First-principles data

| crystal | space group | case | functional | remark | result | measured |
|---|---|---|---|---|---|---|
| FePSe | P2₁/c, No. 14 | -0.75% axial strain in the [001] direction | B1WC | - | calculated smallest direct gap 1.641 eV | - |
| RuO₄ | C2/c, No. 15 | - | evGW0@r2SCAN | - | calculated smallest direct gap 5.274 eV | - |
| C₄H₈I₄Sn | P4̄2₁c, No. 114 | pressure: 6 GPa | DD-RSH-CAM | - | calculated smallest direct gap 4.826 eV | - |
| BiSBr | P21/m | sheet, 3 layers | HISS | - | calculated smallest direct gap 2.927 eV; harmonic mean of the directional hole effective masses 1.214 m_0 | BiSBr (Pnma): smallest direct gap 2.03 eV (film, photothermal deflection spectroscopy) |
| CaTiF₆ | R3̄, No. 148 | - | HLE17 | - | calculated smallest direct gap 4.757 eV | - |
| Mg₂Zn₃Se₅ | R3m, No. 160 | - | LDA+U | - | calculated smallest direct gap 1.565 eV | - |
| GaAlO₃ | P2₁/m, No. 11 | in the ScAlO₃ lattice | r2SCANh | - | calculated smallest direct gap 4.262 eV | GaAlO3 (alloy, R-3c): band gap 6.45 eV (film, XPS energy-loss onset) |
| Rb₂KTcO₄ | I4̄, No. 82 | pressure: 2.5 GPa | HLE16 | - | calculated smallest direct gap 0.874 eV | - |
| C₆NH₆Br₃ | P2₁/m, No. 11 | -3% equibiaxial strain in (001) | HSE06@PBE | - | calculated smallest direct gap 4.443 eV | - |
| ferroelectric LiNbO₃ | - | +1% equibiaxial strain in (112̄0) | LDA | - | calculated smallest direct gap 3.587 eV | unstrained LiNbO3 (R3c): smallest direct gap 3.8 eV (single crystal, optical absorption) |
| As₄S₃O | P1, No. 1 | - | N12-SX | - | calculated smallest direct gap 1.397 eV | - |
| BiSbSe₂Te | R3̄m, No. 166 | - | r2SCAN+D3(BJ) | - | calculated smallest direct gap 0.728 eV | BiSbSe2Te (alloy, R-3m): band gap 0.16 eV (300 K, onset of infrared transmittance) |
| urea (CH4N2O) | P-421m | at 2 GPa | HISS | - | calculated smallest direct gap 7.631 eV; harmonic mean of the directional hole effective masses 4.289 m_0 | CH4N2O (P-421m) at ambient pressure: optical gap 6.18 eV (optical data) |
| CaZn₇O₈ | P3m1, No. 156 | - | r2SCANh+SOC | - | calculated smallest direct gap 2.449 eV | - |
| wolframite-type MgWO4 | P2/c | +1.6% biaxial strain in the (001) plane | r²SCAN | - | calculated smallest direct gap 3.845 eV | unstrained MgWO4 (wolframite, P2/c): band gap 4.06 eV (direct, optical absorption) |
| B₂PAs | P4̄m2, No. 115 | +0.75% equibiaxial strain in (100) | HSE | - | calculated smallest direct gap 1.946 eV; E(ε) − E(0) 1.816 meV/atom; mean in-plane stress (negative in compression) 3.055 GPa | - |
| MgZnO₂ | P3m1, No. 156 | +2% (0001) biaxial strain, out-of-plane dimension fixed | GGA-PBEsol | - | calculated smallest direct gap 1.510 eV | MgZnO2 (alloy, P63mc): band gap 4.5 eV (film) |
| SnSe₂ | I4̄2d, No. 122 | - | DD-r2SCANH | - | calculated smallest direct gap 2.550 eV | SnSe2 (CdI2 type, P-3m1): smallest direct gap 1.97 eV (single crystal, 77 K, allowed direct transitions, optical absorption edge) |
| Cd₄ZnS₅ | - | (010) film, ≈10-Å-thick layer, film plane {110} in the underlying cubic frame, outermost S exchanged for O | LDA | - | calculated smallest direct gap 0.822 eV | - |
| HgN₃ | P2₁/c, No. 14 | pressure: 1 GPa | B1WC | - | calculated smallest direct gap 3.499 eV | - |
| HfZrPt₂AlBi | I4̄, No. 82 | -2% axial strain in the [001] direction | HSE | - | calculated smallest direct gap 1.116 eV | - |
| pseudocubic Si₃P₄ | P4̄3m, No. 215 | -1.5% equibiaxial strain in (110) | LDA | - | calculated smallest direct gap 0.306 eV | - |
| gamma-TaNO | - | ε = -4.5% along [001], all other strain components zero | HSE | - | calculated smallest direct gap 3.587 eV | unstrained TaNO (C2/m): smallest direct gap 2.59 eV (powder, optical) |
| LiInGeF₆ | P312, No. 149 | - | HSE | - | calculated smallest direct gap 5.122 eV | - |
| ZnGa₂SnN₄ | I4̄2m, No. 121 | - | HSE | - | calculated smallest direct gap 1.931 eV | - |
| ScGa₂Al₂N₅ | R3m, No. 160 | - | GW (G₀W₀@HSE06) | - | calculated smallest direct gap 4.214 eV | - |
| BeAg₂SiTeSe₃ | P1, No. 1 | - | HSE | - | calculated smallest direct gap 2.182 eV | - |
| Ba2Au2HfS5 | C2/m | - | MS0 | doubtful: the gap is so narrow that the bands may be crossed or inverted | calculated smallest direct gap 0.284 eV | - |
| Hf2Sn3S4Se6 | P3m1 | - | HSE06+D3(BJ) | - | calculated smallest direct gap 1.768 eV | - |
| 3R-WSe₂ | R3m, No. 160 | - | HISS | - | calculated smallest direct gap 2.102 eV | WSe2 (P63/mmc): smallest direct gap 1.69 eV (as the energy of the A exciton, extrapolated to 0 K, by reflectance contrast spectroscopy, on a flake 20 nm thick) |
| MgSc₂GeN₄ | I4̄2m, No. 121 | ε = -1.5% along [100], all other strain components zero | HSE | - | calculated smallest direct gap 4.389 eV; E(ε) − E(0) 1.935 meV/atom; tension-positive uniaxial stress -3.007 GPa | - |
| In2GaP2As | Cm | - | B3LYP | - | calculated smallest direct gap 1.392 eV | - |